compound & symmetry & system & functional & estimated Stokes shift for trivalent cerium [eV] & estimated bandwidth of each component of the Ce³⁺ emission doublet at 300 K [meV] \\
\hline
tetragonal La12Sc8Al11BO48 & I-4, no. 82 & site: La1 & an estimate of Ce³⁺'s light (PBEsol ΔSCF and a learned potential's force constants) & 0.35 & 260 \\
RaCaSiO4 & Pnma & - & an estimate of Ce³⁺'s light (PBEsol ΔSCF and a learned potential's force constants) & 0.40 & 260 \\
cubic LiBa4Lu3H6O6 & Im-3m, no. 229 & - & an estimate of Ce³⁺'s light (r²SCAN+U ΔSCF and a learned potential's force constants) & 0.47 & 315 \\